First-principles data

Formula & Space group & Functional & Result & observed \\
\hline
NbPd8Zn2 & C2/m & r2SCAN & reflectance (450 nm) 64 %; reflectance (550 nm) 65 %; reflectance (633 nm) 63 %; reflectance (650 nm) 63 % & - \\
tetragonal WNiSr$_{2}$O$_{6}$ & - & r2SCAN+U & largest atomic moment 1.71 μB; magnetisation 0.00 T; lead of parallel spins over the best other order -13 meV per magnetic atom & ordered moment = 1.9 μB (tetragonal B-site ordered double perovskite, for Ni, 1.5 K, neutron powder diffraction) \\
trigonal RuHgKCl$_{6}$ & P312 & r2SCAN+rVV10 & field gradient Vzz (Cl) -14.6 ×10²¹ V/m²; quadrupole coupling size (Cl) 28.8 MHz; highest NQR line (Cl) 16.0 MHz & - \\
tetragonal Mn$_{3}$CoN$_{4}$ & I-42m & r2SCAN & elastic constant (C11) 194 GPa; elastic constant (C12) 145 GPa; elastic constant (C13) 141 GPa; elastic constant (C33) 202 GPa; elastic constant (C44) 58.4 GPa; elastic constant (C66) 61.1 GPa & - \\